Calculated properties

r2SCAN+rVV10 predicts that the (010) surface plane of monoclinic HgMg2Te3 [Cc] (top layer MgHgTe2, then Mg2Te2) has a tensile surface stress τ averaged over in-plane directions of 0.2 N/m.
GW (G0W0@r2SCAN) predicts that CaIn2I4 [C2/m] has a computed smallest valence-to-conduction band gap at the same k-point of 3.672 eV.
DFT (r2SCAN) predicts that TaNb2VN [P4/mmm] has an intensity reflection coefficient at 450 nm of 50 %, an intensity reflection coefficient at 550 nm of 57 %, an intensity reflection coefficient at 633 nm of 59 % and an intensity reflection coefficient at 650 nm of 59 %.
DFT (PBEsol) gives rhombohedral ScNaTe2 [R-3m] a median energy of optical excitations of 3.396 eV.
r2SCAN+rVV10 with HSE06 band edges predicts that a film of BaAl2O4(0001) [P6322] on BN(0001) [P63/mmc] has a valence band offset E_v(BaAl2O4) − E_v(BN) of -1.04 eV and a conduction band offset E_c(BaAl2O4) − E_c(BN) of -0.93 eV.
DFT (r2SCAN) predicts that CuAlTeS [Cc] has an elastic modulus c46 of -1.0 GPa.
DFT (LDA) gives B2 AuTi (at 5 GPa) an electronic density of states near the Fermi level (within about 0.2 eV) of 1.630 states/eV per atom, a Fermi-surface average of v_F of 2.857 10⁵ m/s and a maximum atom-resolved spin moment of 0.000 μ_B. Measurements on AuTi (Pmma) find an ordered moment of 0.15 μB (for Ti, at 2 K, by neutron diffraction, on a polycrystal).
r2SCAN+rVV10 gives β-Zn2SeO3Cl2 a selenium electric field gradient (V_zz) of -35.7 ×10²¹ V/m² and a Se quadrupolar asymmetry parameter η_Q of 0.07.
DFT (r2SCAN) predicts that monoclinic AlZnAu4 [C2/c] has a volume-normalised absorption cross-section of a small spherical particle in water over 400–700 nm of 14 μm²/μm³ and a volume-normalised absorption cross-section of a small spherical particle in water over 700–1350 nm of 2.9 μm²/μm³.
r2SCAN+U gives trigonal UAl2Ba3O8 [P-3m1] a computed band gap E_g of 1.98 eV.
DFT (r2SCAN) gives tetragonal Cu2BaAs2 [P4/mmm] an intensity reflection coefficient at 450 nm of 34 %, an intensity reflection coefficient at 550 nm of 32 %, an intensity reflection coefficient at 633 nm of 27 % and an intensity reflection coefficient at 650 nm of 28 %.
DFT (r2SCAN) predicts that orthorhombic HfCuLa2S5 [Cmc21] has an electron occupation of the 3p subshell per sulfur atom of 4.6 and a barycentre of the filled part of the S 3p band referenced to the Fermi energy of -4.74 eV.
DFT (r2SCAN) gives aluminogermanate sodalite Al3Li4Ge3O12Cl a non-SOC r2SCAN band gap of 5.00 eV.
DFT (r2SCAN) predicts that tetragonal Pt4PdLa2Ge3 [P-4m2] has a Re ε_r at 633 nm wavelength of -0.92 and an imaginary permittivity ε″ at 633 nm of 16.
DFT (r2SCAN) gives Ba6Pt2AgAu [R3] a density of states at the Fermi energy of 0.44 per eV per atom.
DFT (r2SCAN) predicts that P at infinite dilution in orthorhombic Y5Si4 [Pnma] (remark: it replaces Si; with a chemical potential of -1.37 eV for the replaced atom) has a heat of solution with respect to the pure elemental solute of -2.64 eV.
DFT (r2SCAN) gives the (110) surface of CsInO2 [I-42d] a surface energy σ of 0.80 J m-2.
r2SCAN+rVV10 predicts that α-uranic oxide [P-3m1] has a computed band gap E_g of 2.02 eV. Experimentally, UO3 (P-3m1) has a band gap of 2.26 eV (film, UV-vis spectroscopy).
DFT (r2SCAN) gives orthorhombic RuMg2Y [Cmcm] an elastic modulus c11 of 94.6 GPa, an elastic modulus c12 of 58.2 GPa, an elastic modulus c13 of 63.0 GPa, an elastic modulus c22 of 107 GPa, an elastic modulus c23 of 44.7 GPa and an elastic modulus c33 of 91.3 GPa.
r2SCAN+D3(BJ)-ATM gives a 2D form of monoclinic PtSn4S8Se2 [Cm] (1L) a cleavage energy of 0.23 J m-2.
DFT (r2SCAN) predicts that V2Mo3O14 [C2] has an electronic contribution to the dielectric constant from r2SCAN of 4.38.
r2SCAN with HSE06 band edges predicts that La_Zn in rhombohedral IGZO (ZnInGaO4) [R3m] (at the allowed chemical potentials that minimize its formation energy) (remark: further charges may be stable) has a formation energy (charge +1, Fermi level at VBM) of -1.27 eV and a formation energy (charge 0, Fermi level at VBM) of 1.71 eV.
r2SCAN+SOC predicts that electron transport in tetragonal lead disulfide (PbS2) [I4/mcm] (remark: The undoped crystal's own electrons and holes change the coefficient by 10 μV/K or more up to 10¹⁹ per cm³ at 300 K, up to 10¹⁹ at 600 K and up to 10²⁰ at 900 K, and the second set's often at heavier doping and lower temperature too. Those values hang on the gap, and on giving electrons and holes the same relaxation time. r2SCAN usually makes a gap too narrow. HSE06 gives these bands a gap of 0.25 eV) has a Seebeck coefficient at 900 K and a carrier concentration of 1e+18 cm⁻³ of -50 μV/K, a Seebeck coefficient at 900 K and a carrier concentration of 1e+19 cm⁻³ of -96 μV/K, a Seebeck coefficient at 900 K and a carrier concentration of 1e+20 cm⁻³ of -156 μV/K and a Seebeck coefficient at 900 K and a carrier concentration of 1e+21 cm⁻³ of -52 μV/K.
PET-OMAD-S (machine-learned potential) predicts that InMg5 [P4/mmm] has a compression modulus of 40 GPa.
DFT (r2SCAN) predicts that orthorhombic CuRhNiZr [Pmmm] has an elastic modulus c44 of 106 GPa, an elastic modulus c55 of 102 GPa and an elastic modulus c66 of 82.5 GPa.
r2SCAN with HSE06 band edges predicts that C_O in calcite-type indium(III) borate (remark: further charges may be stable) has a (4+/2+) CTL above the VBM of 1.24 eV, a (4+/2+) CTL below the CBM of 3.46 eV, a (2+/+) CTL above the VBM of 2.07 eV, a (2+/+) CTL below the CBM of 2.63 eV, a (+/0) CTL above the VBM of 2.74 eV and a (+/0) CTL below the CBM of 1.96 eV.
DFT (PBEsol) predicts that orthorhombic ZnPtHf [Cmcm] has a compression modulus of 174 GPa.
rev-vdW-DF2 gives tetragonal Y2N [I41/amd] an electronic density of states near the Fermi level (within about 0.2 eV) of 0.969 states/eV per atom.
r2SCAN+SOC gives tetragonal Rh5Sc2GeB2 [P4/mbm] (remark: The undoped crystal's own electrons and holes change the coefficient by 10 μV/K or more up to 10²¹ per cm³ at 300 K, up to 10²¹ at 600 K and up to 10²¹ at 900 K, and the second set's often at heavier doping and lower temperature too. Those values, of which some even have their sign reversed, hang on the overlap, and on giving electrons and holes the same relaxation time. r2SCAN can close a real gap. HSE06 gives these bands no gap) a 300 K conductivity-to-relaxation-time ratio (undoped) of 170 ×10¹⁸ per Ω m s, a 600 K conductivity-to-relaxation-time ratio (undoped) of 170 ×10¹⁸ per Ω m s and a 900 K conductivity-to-relaxation-time ratio (undoped) of 170 ×10¹⁸ per Ω m s.
r2SCAN+rVV10 with HSE06 band edges predicts that Si on Ga's site in CdGa4Sb4Se [R3m] (site 3a at 0 0 0.6) has a (+/0) CTL above the VBM of 0.79 eV and a (+/0) CTL below the CBM of 0.01 eV.
DFT (r2SCAN) gives BaY2Se4 [Pnma] a modulus of elasticity in shear of 29 GPa and an E-modulus of 74 GPa.
r2SCAN+U and HSE06 predicts that triclinic Fe3Ba2O8 [P-1] has a high-frequency dielectric constant ε_∞ of 5.39, a phonon contribution to the static permittivity of 13.8, a real part of the refractive index of 2.32, an optical birefringence of 0.728, a reflectivity below the band gap of 0.158 and an α_e of 25.9 Å³ per formula unit.